Tables give the first ionization energy of antimony (Sb) as 8.61 eV. The first ionization energy of tellurium (Te) is 9.01 eV. In the gas phase, iodine (I) has a first ionization energy of 10.45 eV as a free atom. The first ionization energy of xenon (Xe) is 12.13 eV. Tables give the first ionization energy of cesium (Cs) as 3.89 eV. Tables give the first ionization energy of barium (Ba) as 5.21 eV. The measured first ionization energy of lanthanum (La) is 5.58 eV. Cerium (Ce) has a first ionization energy of 5.54 eV. The first ionization energy of the praseodymium (Pr) atom is 5.47 eV. The first ionization energy of neodymium (Nd) is 5.53 eV.